Computed values

compound, symmetry, system, method, remark, result, experimental value
HgTe, F-43m, -, DFT (PBEsol), doubtful, average linear CTE at 300 K 5.621 ppm/K, linear thermal expansion coefficient 4.8 10⁻⁶/K (300 K)
OsO2, P42/mnm, at 7.5 GPa, DFT (PBEsol), doubtful, average linear CTE at 300 K 1.203 ppm/K, "OsO2 (rutile, P42/mnm) at ambient pressure: linear thermal expansion coefficient 0 10⁻⁶/K (along c, 298 K)"
rock-salt rubidium chloride, "Fm3̄m, no. 225", at a pressure of 1 GPa, DFT (PBEsol), doubtful, average linear CTE at 300 K 27.75 ppm/K; average Grüneisen parameter at 300 K 1.473, "RbCl (Fm-3m) at ambient pressure: linear thermal expansion coefficient 40.2 10⁻⁶/K (295 K, compiled room-temperature measurements); RbCl (rock salt, Fm-3m) at ambient pressure: Grüneisen parameter 1.629 (298 K)"
alpha-beryllium sulfate, -, -, DFT (PBEsol), doubtful, average linear CTE at 300 K 14.38 ppm/K; linear expansion coefficient α∥c at 300 K -4.834 ppm/K, -